formula; space group; functional; remark; result; lab value
InCl; P4/nmm; hybrid DFT (HSE06); -; computed least direct gap 2.84 eV; -
CsNaAu; Cmcm; r2SCAN, for the best-conducting or the mean polarisation; above a zero of ε1 at 0.92 eV that is too damped to count; energy of the lowest plasmon for the best-conducting or the mean polarisation 6.78 eV; -
TiRhAl2; P4/mmm; PW91; -; "resistivity times mean free path, ρλ (in the basal plane) 8.812 10⁻¹⁶ Ω m²; resistivity times mean free path, ρλ (along c) 15.78 10⁻¹⁶ Ω m²"; -
CuTe; P2_1/c; r2SCAN+rVV10; -; energy of formation -0.01 eV per atom; CuTe (Pmmn): formation enthalpy = -23.6 kJ/mol (powder, 298 K, emf)